Formula & Space group & System & Theory & Result & expt. \\
\hline
Rb2Zn3Te4 & C222 & - & HSE06 with spin-orbit coupling & proportion of conduction band edge spin polarization along one axis, HSE06 hybrid functional 52 %; HSE06 spin splitting at the conduction band minimum 1 meV; HSE06 band gap including spin-orbit coupling 1.88 eV; spin splitting at the top of the valence band with the HSE06 hybrid functional 1 meV; Rashba spin-orbit coupling parameter at the bottom of the conduction band in HSE06 0.17 eV Å; HSE06 Rashba coefficient α$_{R}$ at the VBM 0.09 eV Å & - \\
cubic CdTe & - & -2.4% (001) biaxial strain & DFT-PBEsol & Poisson's ratio (Hill) 0.362; longitudinal sound velocity v$_{l}$ (polycrystalline) 3.252 km/s; S-wave velocity of the polycrystalline material 1.513 km/s; Θ$_{D}$ (elastic) 157.1 K & unstrained CdTe (cubic, F-43m): Debye temperature = 160 K; unstrained CdTe (zincblende, F-43m): Poisson's ratio = 0.41, longitudinal speed of sound = 3.4 km/s (300 K), transverse speed of sound = 1.7 km/s (300 K) \\
NaTlO$_{2}$ & R-3m, no. 166 & under an applied pressure of 1.5 GPa & DFT-PBEsol & average electron effective mass 0.23 m_e & - \\
Rb$_{3}$(N$_{3}$)Cl$_{2}$ & C2/m, no. 12 & - & DFT-r2SCAN & pressure derivative of the average refractive index (dn/dP) 32.47 10⁻³ per GPa; maximum Brillouin figure of merit n⁷p²/(ρv) 833.8 10⁻⁹ m² s/kg & - \\
Li$_{2}$CrO$_{4}$ & Cmcm, no. 63 & - & DFT-HSE06 & calculated minimum direct band gap 3.88 eV & - \\
Hf3Zr3PdBi2 & P-62m & - & phonons alone in PBEsol, at 300 K & electron λ$_{mfp}$(300 K) 4.2 nm & - \\
hexagonal WC & P-6m2, no. 187 & - & DFT (LDA) & volume per atom 10.2 A^3/atom & volume = 10.38 Å³/atom (300 K, diffraction) \\
Cu2MgTiS4 & Pmn21 & - & DFT-r2SCAN & magnetization M 0.00 Bohr magnetons per atom & - \\
Gd$_{2}$CuSi & Fm-3m, no. 225 & - & DFT-PBE & E$_{f}$ -0.44 eV per atom & - \\
WMoSSe$_{3}$ & P3m1, no. 156 & neutral Mo vacancy, supercell of 24 atoms & PBE+D3(BJ) & average outward movement of the atoms coordinating the defect site -0.081 angstrom; largest displacement of a host atom 0.088 angstrom & - \\
ScInAl2N4 & P4mm & on the lattice of ScGaAl2N4 & DFT-PBEsol & ⟨d$_{NN}$⟩ 1.976 angstrom; mean bond length between the In site and its 6 nearest neighbours 2.165 angstrom & - \\
Al2PN & R3m & - & DFT (LDA) & frequency of the lowest Γ-point optical mode (negative values denote imaginary frequencies) 79.28 1/cm & - \\